Simulation summary

* GdAlO3 perovskite in Pnma, (001) surface: r2SCAN meta-GGA γ$_{surf}$ 1.75 J m⁻²
* RaMn(SO4)2 in C2/m: r²SCAN+U splitting between the top valence band and the next same-spin band 0.08 eV
* ZnLaSi in P4/nmm, no. 129, on the lattice of LaZnAl: optB88-vdW mean density of states in a window of roughly ±0.2 eV centred on E$_{F}$ 0.927 states/eV per atom
* GeTe$_{2}$O$_{6}$ in P2$_{1}$/c, no. 14, Ge self-interstitial: r²SCAN with HSE06 band edges (remark: further charges may be stable) no. of unpaired e⁻ (charge +4) 0.00, no. of unpaired e⁻ (charge +2) 0.00, no. of unpaired e⁻ (charge +1) 1, no. of unpaired e⁻ (charge 0) 0.00
* WAl4 in Cm, at 600 K: r2SCAN meta-GGA median mean free path of heat-carrying phonons 15 nm, median v$_{g}$ of heat-carrying phonons 3.3 km/s, median lifetime of heat-carrying phonons 4.2 ps
* eta-Zn$_{2}$Mg in P6$_{3}$/mmc, no. 194: r2SCAN meta-GGA volume per atom 16.0 Å^3/atom [expt.: volume 16.23 Å³/atom (diffraction)]
* RhMnBaO$_{6}$ in P312, no. 149: r²SCAN shifted to the HSE06 gap n$_{∞}$ 2.86, high-frequency dielectric constant 8.19, RI at 589 nm 2.77, static electronic birefringence 0.444, Δn at 589 nm 0.333, photon energy at which the direct absorption coefficient reaches 1 μm⁻¹ 1.24 eV
* CuPdYLa in Amm2, no. 38: r2SCAN meta-GGA real part of the dielectric function at 633 nm -2.1, imaginary dielectric function ε$_{2}$(633 nm) 14
* NdAsO4 in P21/c: r2SCAN meta-GGA volume per atom 13.3 Å^3/atom
* Ti2Tc2O11 in R-3m: r²SCAN+rVV10 formation energy per atom -2.19 eV/atom
* Rh2PtNiAl4 in R-3m, +4.5% shear strain between [1-100] and [0001]: GGA-PBEsol lowest zone-center optical phonon frequency (negative if imaginary) 94.56 cm^-1
* P4/mmm CoPt(001) on Pnna GeAsSe(001): r²SCAN+rVV10 closest atomic contact across the interface 2.31 angstrom, interfacial dipole energy -0.506 eV
* Bi$_{2}$Ca$_{2}$O$_{2}$S$_{3}$ in C2/m, no. 12, hole carriers: HSE06 with spin–orbit coupling thermopower at 900 K for a doping level of 1e+18 cm⁻³ 641 μV/K, thermopower at 900 K for a doping level of 1e+19 cm⁻³ 444 μV/K, thermopower at 900 K for a doping level of 1e+20 cm⁻³ 252 μV/K, thermopower at 900 K for a doping level of 1e+21 cm⁻³ 107 μV/K
* Zn5Sn3Se8 in R-3m: sX-LDA calculated E$_{g}$ 0.00 eV
* Au$_{4}$NiY in F$\bar{4}$3m, no. 216, on the lattice of YPdAu4: r2SCAN meta-GGA mean density of states in a window of roughly ±0.2 eV centred on E$_{F}$ 0.668 states/eV per atom
* Ga$_{2}$Zn$_{2}$Ni$_{3}$ in R$\bar{3}$m, no. 166: r2SCAN meta-GGA density of states at the Fermi energy 0.28 per eV per atom
* Pb$_{3}$AgF$_{8}$ in P4/mbm, no. 127: HSE06+D3 calculated smallest direct gap 2.66 eV, calculated electronic band gap E$_{g}$ with SOC included 2.63 eV, density ρ 7.38 g cm⁻³, energy above the convex hull of competing phases 1 meV/atom
* TmMg(110) [Pm$\bar{3}$m] on a Bi$_{2}$Se$_{3}$(0001) [R$\bar{3}$m] substrate: r²SCAN+rVV10 (remark: this method failed a lab check: work of separation) work of separation 2.41 J m⁻²
* alpha-ZnC$_{2}$O$_{4}$·2H$_{2}$O: r2SCAN meta-GGA density ρ 2.56 g cm⁻³, energy above the convex hull of competing phases 33 meV/atom, atomisation energy per atom 4.53 eV/atom
* Co$_{2}$YLaSi$_{2}$ in P4mm, no. 99: r2SCAN meta-GGA distance between the nearest cobalt and silicon atoms 2.33 angstrom, distance between the nearest yttrium and cobalt atoms 2.86 angstrom, distance between the nearest lanthanum and cobalt atoms 3.04 angstrom
* NiCo$_{2}$Ge$_{3}$ in C2/m, no. 12: r2SCAN meta-GGA volume per atom 13.1 Å^3/atom
* Al$_{10}$MgCa$_{4}$C$_{10}$ in C2/m, no. 12, wavelength: 405, thickness: 400, diameter: 20, bias: 0.8, gap: HSE06, bands: semilocal: a photodiode's simulation (drift-diffusion, with HSE06's gap and AMSET on r²SCAN's bands) photodiode f$_{3dB}$ 19.07 GHz, quantum efficiency at a wavelength of 405 nm 96 %, bandwidth × quantum efficiency 18.34 GHz, saturation photocurrent density 6745.0 A/cm²
* Be2SnGeP4 in I-4, Ge vacancy: HSE06 hybrid DFT (remark: further charges may be stable) transition level ε(0/+1) measured from the VBM 0.26 eV, transition level ε(0/+1) measured down from the CBM 1.37 eV
* AgAu5Sb in P4/mmm: r2SCAN meta-GGA shear modulus G 18.6 GPa, modulus of elasticity in tension 52.8 GPa, Poisson's ratio 0.42, density ρ 14.7 g cm⁻³, B 112 GPa, universal anisotropy index A^U 0.63